Computed values

When LiPa2Br11 (space group Ibam) is calculated with r2SCAN+rVV10, the mean atomic volume is 39.3 Å^3/atom.
We ran r²SCAN on HfWSi (space group P-62m) and found that its magnetic moment is 0.00 μB/atom.
We ran WC on Sb2AsBi (space group I-42d) (remark: doubtful) and found that its mean density of states in a window of roughly ±0.2 eV centred on E_F is 0.596 states/eV per atom.
When full-Heusler Co2MnSi is calculated with r²SCAN, the mean atomic volume is 10.9 Å^3/atom. As measured, it has a volume of 11.09 Å³/atom (diffraction).
We ran r2SCAN and r2SCAN+rVV10 on 6H-cadmium(II) iodide (space group P3m1) (remark: signs depend on the cell's orientation) and found that its ionic Pockels coefficient r51 is 0.11 pm/V, its ionic Pockels coefficient r33 is 0.10 pm/V, its ionic Pockels coefficient r13 is 0.03 pm/V and its ionic Pockels coefficient r22 is 0.06 pm/V.
We ran r²SCAN on BiGa2BO6 (space group C2/c) and found that its E_above_hull is 83 meV per atom, its cohesive energy E_c is 5.07 eV per atom, its ρ_calc is 6.26 g/cm^3 and its formation energy with SOC is -1.901 eV per atom.
When Ag2SnSiTe4 (space group Fmm2) (for T = 300 K) is calculated with r2SCAN+rVV10, the median speed of heat-carrying phonons along the highest-κ direction is 1.0 km/s and the τ_median of heat carriers along the axis of largest κ is 3.4 ps.
When Ti3NbN4 (space group Pm-3m) is calculated with r²SCAN, the small-sphere absorption in water over the 400–700 nm range is 49 μm²/μm³ and the small-sphere absorption in water over the 700–1350 nm range is 1.1 μm²/μm³.
We ran r²SCAN on Ti4VB6 (space group Cmmm) and found that its single-crystal elastic constant C11 is 581 GPa, its single-crystal elastic constant C12 is 69.9 GPa, its single-crystal elastic constant C13 is 99.9 GPa, its single-crystal elastic constant C22 is 485 GPa, its single-crystal elastic constant C23 is 132 GPa and its single-crystal elastic constant C33 is 420 GPa.
We ran PBEsol on ordered Ge3.5Si1.5C2 (space group R3m) and found that its mean atomic volume is 15.5 Å^3/atom.
When La6RuAu5 (space group Immm) is calculated with r²SCAN, the avg. Bader charge (La) is 1.41 e, the avg. Bader charge (Ru) is -1.67 e and the avg. Bader charge (Au) is -1.36 e.
We ran r2SCAN+U on ZnMnF6 (space group P-31c) and found that its bulk modulus is 49 GPa.